## Al1 Au2 Li1 in Fm$\bar{3}$m
LDA results
lowest Γ-point phonon frequency excluding acoustic modes (imaginary reported as negative): 85.98 cm^-1
average linear CTE at 300 K: 16.88 ppm/K
Grüneisen γ(300 K): 2.424
constant-pressure heat capacity (Cp) at 300 K: 94.48 J/(mol K)
entropy at 298.15 K: 143.52 J/(mol K)

## Cd1 O3 Rh1 in R$\bar{3}$, double counting: following, kelvin: 600
PBEsol+DMFT at 600 K results
magnetic-ion character at the poorer band edge in DMFT, set to 0 if gapless or if a wide band determines the gap: 0.0 %
electronic heat capacity coefficient by DMFT: 12.5 mJ/(mol K²)

## hexagonal TaB$_2$
PET-OMAD-S (machine-learned potential) results
average linear CTE at 300 K: 7.871 ppm/K
Grüneisen γ(300 K): 2.047
constant-pressure heat capacity (Cp) at 300 K: 51.00 J/(mol K)
entropy at 298.15 K: 48.78 J/(mol K)
experimental value: linear thermal expansion coefficient = 8.2 10⁻⁶/K, heat capacity = 48.12 J/(mol K) (298.15 K), standard entropy = 46 J/(mol K) (hexagonal, 298 K)

## chalcopyrite Al$_{0.5}$Ga$_{0.5}$N
PBEsol results
lowest Γ-point phonon frequency excluding acoustic modes (imaginary reported as negative): 213.3 cm^-1
average linear CTE at 300 K: 3.322 ppm/K
Grüneisen γ(300 K): 0.773
constant-pressure heat capacity (Cp) at 300 K: 33.12 J/(mol K)
entropy at 298.15 K: 26.96 J/(mol K)

## fluorite-type SrCl$_2$
PBEsol results
lowest Γ-point phonon frequency excluding acoustic modes (imaginary reported as negative): 140.8 cm^-1
average linear CTE at 300 K: 23.24 ppm/K
Grüneisen γ(300 K): 1.835
constant-pressure heat capacity (Cp) at 300 K: 74.76 J/(mol K)
entropy at 298.15 K: 114.21 J/(mol K)
experimental value: linear thermal expansion coefficient = 21 10⁻⁶/K (298 K), heat capacity = 76 J/(mol K) (298 K), standard entropy = 114.85 J/(mol K) (α, 298 K)

## RbK4AgSb2 in R-3m
a learned potential, quasi-harmonic to first order, at constant pressure, on a structure that the potential relaxed and DFT didn't results
MLIP-predicted specific heat at constant pressure at 300 K: 203.2 J/(mol K)

## ScCoH6 in C2/m
PBEsol, harmonic results
edge ratio ν$_{high}$/ν$_{low}$ of the lowest-frequency vibrational band gap calculated with PBEsol (1 if no gap opens): 1.1
PBEsol zero-point energy: 162.9 meV/atom
PBEsol vibrational entropy S$_{vib}$ at 298 K: 87.2 J/(mol K)
harmonic lattice specific heat at 298 K computed with the PBEsol functional: 88.8 J/(mol K)

## 2H-WSe$_2$
r2SCAN+rVV10, harmonic results
ratio of upper to lower edge energy of the lowest-energy phonon gap with the r2SCAN meta-GGA (taken as 1 if gapless): 1.26
DFT-r2SCAN zero point energy: 35.3 meV/atom
r2SCAN vibrational entropy at 298 K: 91.5 J/(mol K)
experimental value: standard entropy = 103.2 J/(mol K) (298 K, from 1460-1600 K data, uncertainty 33, vapour pressure)

## CsCl-type MgRh in Pm$\bar{3}$m
PBEsol results
average linear CTE at 300 K: 11.88 ppm/K
Grüneisen γ(300 K): 1.746
constant-pressure heat capacity (Cp) at 300 K: 47.16 J/(mol K)
entropy at 298.15 K: 59.76 J/(mol K)

## B2 YbAg
PBEsol, quasi-harmonic to first order, at constant pressure, with the electrons' part, if any results
C$_p$ at 300 K (PBEsol): 52.8 J/(mol K)

## cubic LaNiO$_3$, j: 0.5, double counting: following, kelvin: 600
PBEsol+DMFT at 600 K with J = 0.5 eV, paramagnetic results
E$_g$ (DMFT, paramagnetic): 0.0 eV
mass enhancement m*/m from DFT+DMFT: 1.9
Sommerfeld constant per formula unit calculated within DMFT: 5.6 mJ/(mol K²)
maximum persistent local magnetic moment along one axis in the paramagnetic state (DMFT): 0.3 μ_B
largest DMFT instantaneous on-site magnetic moment (z component): 1.22 μ_B
experimental value: LaNiO3 (R-3c): band gap = 0 eV (a metal, no gap), Sommerfeld coefficient = 11.7 mJ/(mol K²) (on a single crystal)

## Ba2 Pb1 in Pnma, element: Ba
r2SCAN, harmonic, at constant volume results
harmonic heat capacity C$_V$ at 298 K (r2SCAN): 74.1 J/(mol K)